Calculated properties

Crystal, Symmetry, System, Method, Remark, Result, experimental value
MgZnGa, C2/m, "neutral Ga vacancy, 24-atom cell", HSE06, doubtful: a label or description may not fit the structure that was computed, density of electronic states g(E) within roughly 0.4 eV on either side of the Fermi level 0.260 states/eV per atom, -
monoclinic zirconium(IV) telluride, C2/m, -, vdW-DF3-opt2, -, density of electronic states g(E) within roughly 0.4 eV on either side of the Fermi level 0.375 states/eV per atom, -
full-Heusler ScPd2Pb, -, "Bi_{Pb} center, 12.5% Bi", LAK, -, density of electronic states g(E) within roughly 0.4 eV on either side of the Fermi level 0.438 states/eV per atom, -
trigonal NbW3S7Se, P3m1, at 4 GPa, rev-vdW-DF2, -, density of electronic states g(E) within roughly 0.4 eV on either side of the Fermi level 0.221 states/eV per atom, -
orthorhombic NbCo, Pnma, -, PBEsol, -, density of electronic states g(E) within roughly 0.4 eV on either side of the Fermi level 1.063 states/eV per atom, -
VZnAl2, I-4m2, -, r²SCAN, -, density of electronic states g(E) within roughly 0.4 eV on either side of the Fermi level 0.541 states/eV per atom, -
PdNi2S4, I41/amd, "Zn substituting for Ni, 1 in 8", AM05, -, density of electronic states g(E) within roughly 0.4 eV on either side of the Fermi level 0.546 states/eV per atom, -
cubic DyTl, Pm-3m, -, r²SCAN, -, density of electronic states g(E) within roughly 0.4 eV on either side of the Fermi level 2.582 states/eV per atom; spin polarization P close to the Fermi level -76.69 %; largest atomic spin magnetic moment 4.702 μ_B, -
cubic ScTaFe4, F-43m, -, PBEsol, -, density of electronic states g(E) within roughly 0.4 eV on either side of the Fermi level 0.984 states/eV per atom; spin polarization P close to the Fermi level -8.77 %; largest atomic spin magnetic moment 1.694 μ_B, "ScTaFe4 (alloy, P63/mmc): ordered moment 0.32 μB (for Fe, 1.5 K, neutron powder diffraction)"
trigonal Y3RhAl3Sn2, P31m, "neutral Y_{i} center, 27-atom cell", optB88-vdW, doubtful: a label or description may not fit the structure that was computed, density of electronic states g(E) within roughly 0.4 eV on either side of the Fermi level 0.499 states/eV per atom, -
HfTa3Nb4, I41/amd, -, r²SCAN, -, density of electronic states g(E) within roughly 0.4 eV on either side of the Fermi level 1.397 states/eV per atom; ΔE relative to the P4/mmm configuration -2.780 meV per atom, -
Mg6RhPt5, Cmmm, -3% uniaxial strain along [010], LDA (VWN), -, density of electronic states g(E) within roughly 0.4 eV on either side of the Fermi level 0.267 states/eV per atom, -
rhombohedral Ba3Cu3Si2, R-3m, -, PBEsol, -, density of electronic states g(E) within roughly 0.4 eV on either side of the Fermi level 0.384 states/eV per atom, -